Computed values

Task: estimate the r2SCAN+rVV10 result for KC4O3SF9 (space group P-1).
Answer: K0 18 GPa

Q: What does r2SCAN+rVV10 give for Na2Ti3O7 (space group P2_1/m)?
A: The K0 is 108 GPa.

Task: estimate the DFT (r2SCAN) result for γ-Ca2SiO4.
Answer: K0 99 GPa
Measurements on Ca2SiO4 (P21/c) find a bulk modulus of 103 GPa (powder).

Task: estimate the DFT (r2SCAN) result for Sr2Pt2Cd (space group Immm).
Answer: K0 69 GPa

Q: What does rev-vdW-DF2 give for NbRuGe (space group P-6m2)?
A: The K0 is 208 GPa.

Task: estimate the DFT (r2SCAN) result for PbTiO3 (space group R-3c).
Answer: K0 192 GPa
Experiment gives PbTiO3 (tetragonal perovskite, P4mm) a bulk modulus of 88 GPa (single crystal, Brillouin light scattering).

Task: estimate the r2SCAN+U result for EuCu3Fe4O12 (space group Im-3).
Answer: K0 206 GPa

Q: What does r2SCAN+U give for GdNi2O4 (space group C2/c)?
A: The K0 is 165 GPa.

Q: What does DFT (r2SCAN) give for Ruddlesden-Popper Sr2HfO4?
A: The K0 is 133 GPa.

Task: estimate the DFT (r2SCAN) result for Li6Ag3Sn (space group P4/mmm).
Answer: K0 34 GPa

Task: estimate the r2SCAN+rVV10 result for Ba2CaBeO4 (space group P2_1/c).
Answer: K0 83 GPa

Task: estimate the r2SCAN+U result for NiV2Cl6 (space group C2/m).
Answer: K0 17 GPa

Q: What does DFT (r2SCAN) give for Li5Cd2GaGe2O10 (space group P2_1)?
A: The K0 is 86 GPa.

Task: estimate the DFT (r2SCAN) result for thortveitite-type Cd2V2O7.
Answer: K0 95 GPa

Q: What does r2SCAN+rVV10 give for C12H17NO4S (space group P2_1)?
A: The K0 is 12 GPa.

Q: What does MACE-MPA-0 (machine-learned potential) give for K2SbBr5 (space group C2)?
A: The K0 is 9 GPa.

Task: estimate the DFT (r2SCAN) result for La17Sc15O48 (space group P-1).
Answer: K0 163 GPa

Q: What does DFT (r2SCAN) give for CsIOF4 (space group Pnma)?
A: The K0 is 13 GPa.

Task: estimate the r2SCAN+rVV10 result for C12H10BrNO (space group P-1).
Answer: K0 12 GPa

Task: estimate the DFT (r2SCAN) result for AuGe2SiP4 (space group Fmm2).
Answer: K0 79 GPa

Task: estimate the DFT (r2SCAN) result for Li3PdAu4 (space group P4/mmm).
Answer: K0 81 GPa

Q: What does r2SCAN+rVV10 give for Ag7Sn3 (space group P2_1/m)?
A: The K0 is 89 GPa.

Task: estimate the DFT (r2SCAN) result for TiMoMnRu3Ga2 (space group Cmme).
Answer: K0 209 GPa

Task: estimate the DFT (r2SCAN) result for Sc2Zn6Sn3 (space group P-62m).
Answer: K0 75 GPa